crystal	space group	case	theory	remark	energy of formation [eV/atom]	observed
Au2 Ge3 La2	Cmcm	-	r²SCAN	-	-0.78	-
Li1 O1 Pu1 Se1	P4/nmm	-	r²SCAN	-	-2.44	-
Co1 Mn1 V6	P4/mmm	-	r²SCAN	-	-0.09	-
Ho1 Te2	Pnnm	-	r²SCAN	-	-1.34	-
F2 Hg3	Fdd2	-	r²SCAN+D4	-	-1.04	-
keithconnite (Pd20Te7)	-	-	r²SCAN	-	-0.29	-
O3 Pb1 Ti1	R-3	-	r²SCAN+rVV10	-	-2.56	O3 Pb1 Ti1 (tetragonal, P4mm): formation enthalpy = -1145.2 kJ/mol (298 K)
Au1 Hf1 Ni1 Si2	I-4m2	-	RPA@r²SCAN	-	-0.33	-
CsAg2In	Pmmn	-	r²SCAN	-	-0.08	-
fluorite-type PtAl2	-	-	r²SCAN	-	-0.97	formation enthalpy = -252 kJ/mol (quoted from the de Boer and Pretorius compilations)
Ca3Zn2Ge4	C2/m	-	HSE	doubtful: it includes the strain energy of another functional's geometry	-0.50	-
rutile RuO2	-	-	HSE	-	-1.09	formation enthalpy = -72.8 kcal/mol (298 K)
Ag2 Sr3	R-3	-	r²SCAN	-	-0.24	-
NbV3Pd8	C2/m	-	HSE	-	-0.38	-
Cs2 O12 Sr2 W3	P213	no spin	r²SCAN	-	-2.65	-
Ba1 Gd2 O4	Pnma	-	r²SCAN	-	-3.48	-
Ge1 Li2 Zn1	F-43m	-	r²SCAN+D4	-	-0.36	-
B4 Mg1 Nb1	Pmma	-	r²SCAN	-	-0.53	-
Cu1 La1 S2	Pnma	-	r²SCAN	-	-1.63	-
Ir2Zn	P-3m1	-	r²SCAN	-	-0.09	-
ordered Mg0.25Zn0.75Te	I-42m	-	HSE	-	-0.71	-
Al1 Pd1 Sr2	R3m	-	r²SCAN	-	-0.50	-
Al2 Cd1 Mg2 S6	C2/m	-	HSE	doubtful: it includes the strain energy of another functional's geometry	-1.17	-
Al4 Co1 Cu1 Ni2	Pmmm	-	r²SCAN	-	-0.52	-
Lu1 Ni1	Pnma	-	BEEF-vdW, with its ensemble's spread	-	-0.50	formation enthalpy = -95 kJ/mol, or -0.49 eV per atom (by high-temperature direct synthesis calorimetry)
Ag8 Al4 Sr1	I4/mmm	-	r²SCAN+rVV10	-	-0.17	-
C16 Cr1 Ti15	Im-3m	-	r²SCAN	-	-0.90	-
B4 W1	P63/mmc	-	revPBE	-	-0.23	-
Ba2FeAs2	Ibam	-	r²SCAN+rVV10	-	-0.99	-
Rh1 Sb1 Ta6	Pm-3	1 + 1 superlattice	r²SCAN	-	-0.17	-
ordered LaAl0.5Ga0.5O3	P21/c	-	mBEEF	doubtful: it includes the strain energy of another functional's geometry	-3.28	-
As1 In5 N1 P3	R3m	-	r²SCAN	-	-0.19	-